Simulation summary

Ba2SrZn in P4mm | GGA-PBEsol | single-crystal elastic constant C13: 7.12 GPa | single-crystal elastic constant C33: 21.60 GPa | single-crystal elastic constant C44: 10.20 GPa | Drude ħω_p (rms average over x, y and z): 3.170 eV | ħω_p,ab: 3.281 eV | unscreened plasma frequency along c: 2.935 eV
TmAcWO6 in P312, interstitial H, in the growth that favours it most | r²SCAN with HSE06 band edges | defect formation energy at the valence band maximum (q = +1): -2.58 eV | defect formation energy at the valence band maximum (q = 0): 1.00 eV | defect formation energy at the valence band maximum (q = -1): 5.35 eV
Sc4Ru7As6 in Im-3m | r²SCAN | E_form: -0.9 eV atom⁻¹
Ir(110)/Si(111) interface, coincidence cell 4 | r²SCAN+rVV10 (remark: this method failed a lab check: work of separation) | interfacial work of separation: 4.64 J/m^2
Sr2PbSnO6 in P2_1/c, pressure: 4 GPa | MACE-MPA-0 (machine-learned potential) | mean atomic volume: 14 Å³ per atom
Sr3Zn2Ga3 in Cmcm | r²SCAN | Zn 3d electron count per atom (filled states): 10 | centroid of the occupied Zn 3d PDOS (EF = 0): -7.26 eV | Ga 4s electron count per atom (filled states): 1.5 | centroid of the occupied Ga 4s PDOS (EF = 0): -5.96 eV | Ga 4p electron count per atom (filled states): 3.1 | centroid of the occupied Ga 4p PDOS (EF = 0): -1.59 eV
ScV2N3 in Immm | rSCAN | E_form: -1.5 eV atom⁻¹
Sr2IrTaO6 in C2/m | r²SCAN | static k value: 19
ilmenite-type ZnSnO3 in R-3, uniaxially strained by -1% along [0001] | r²SCAN | calculated VBM–CBM gap: 2.2 eV; vs expt.: unstrained ZnSnO3 (R-3): optical gap = 3.7 eV (at an unstated temperature, by optical absorption)
CoTe6O13 in P-1 | r²SCAN+U | bulk modulus B: 48 GPa
Pd5CdSe in P4/mmm, at the lattice parameters of Pd5InSe | vdW-DF3-opt1 | mean density of states in a window of roughly ±0.2 eV centred on EF: 0.302 states/eV per atom
C3H5AuClN in P2_1/m, pressure: 1 GPa | evGW0@r²SCAN | calculated min. direct gap: 5.949 eV
V3O6(AsO4) in P-4m2 | r²SCAN | electronic band gap at the r2SCAN level without SOC: 1.85 eV
ZrIrBi in F-43m, electrons | r²SCAN+SOC (remark: The undoped crystal's own electrons and holes change the coefficient by 10 μV/K or more up to 10¹⁸ per cm³ at 600 K and up to 10¹⁹ at 900 K, and the second set's often at heavier doping and lower temperature too. Those values hang on the gap, and on giving electrons and holes the same relaxation time. HSE06 gives these bands a gap of 0.77 eV) | (PF/τ)_max (300 K): 1.1 ×10¹⁰ W/(m K² s) | (PF/τ)_max (600 K): 3.0 ×10¹⁰ W/(m K² s) | (PF/τ)_max (900 K): 7.3 ×10¹⁰ W/(m K² s)
a-(In0.59Ga0.22Al0.19)2O3 | r²SCAN+rVV10 (remark: a learned potential made the glass; this method failed its lab check; its conductivities tend to be low) | kAF (T = 300 K): 0.751 W/(m K) | thermal diffusivity κ/(ρc) at 300 K: 0.305 mm²/s
Rh4Zn3Bi in I4/mmm | r²SCAN | mean atomic volume: 15 Å³ per atom
Ni in Fm-3m, vanadium on a lattice site, 1 in every 27 substituted | r²SCAN (remark: doubtful: it includes the strain energy of another functional's geometry) | energy of substitution: -0.6 eV
LaBiAl2O6 in Cmc2_1 | r²SCAN | high-frequency dielectric constant ε∞ (r2SCAN): 4.97
Na6Cu9(PO4)8 in P-1 | r²SCAN+U | E_form: -2.0 eV atom⁻¹
Si0.6Mg0.4O0.97N0.42 on a GaN substrate | r²SCAN with hybrid band edges (remark: a learned potential made the glass; this method failed a lab check: barrier for electrons) | band offset CBM(Si0.6Mg0.4O0.97N0.42) − CBM(GaN): 2.735 eV
Ni7Ga in Fm-3m | r²SCAN | optical dielectric constant (real part, 633 nm): -10 | absorptive part ε2 of the complex permittivity for 633 nm light: 18
Lu2CoGa4Ge2(101) slab in I4/mmm, non-spin-polarized | r²SCAN | work function φ: 4.2 eV
AlSnPo in R-3m | r²SCAN+rVV10 | closest Al–Sn contact distance: 2.64 Å | closest Al–Po contact distance: 2.82 Å
BiIn2GaS6 in P2_1/m, In-site Mg, Wyckoff position 2e (0.24, 0.25, 0.78), at the chemical potential limit most favorable to the defect | r²SCAN+rVV10 with HSE06 band edges (remark: further charges may be stable) | defect formation energy E^f for a mid-gap Fermi level: 0.20 eV